Experiment gives Sr2YFe3O8 (P4/mmm, Z = 1, diffraction) a unit-cell volume of 175.3 Å³. Experiment gives USiO4 (coffinite (zircon type), I41/amd, Z = 4, 298 K, X-ray diffraction) a unit-cell volume of 306.4 Å³. Experiments find that Li4SnSe4 (Pnma, 36 atoms per cell, 173 K, diffraction) has a unit-cell volume of 810.1 Å³. Experiment gives ErCrO3 (Pnma, Z = 4, diffraction) a unit-cell volume of 216.6 Å³.